{"compound": "zincite (zinc oxide)", "system": "uniaxial strain ∥ [0001]: -1%", "experimental value": "unstrained ZnO (P63mc): highest zone-centre phonon = 551.7 cm⁻¹ (single crystal, 10 K, inelastic neutron scattering)", "method": "DFT (PBEsol)", "remark": "without LO-TO splitting", "highest Γ-point phonon frequency [cm-1]": 533}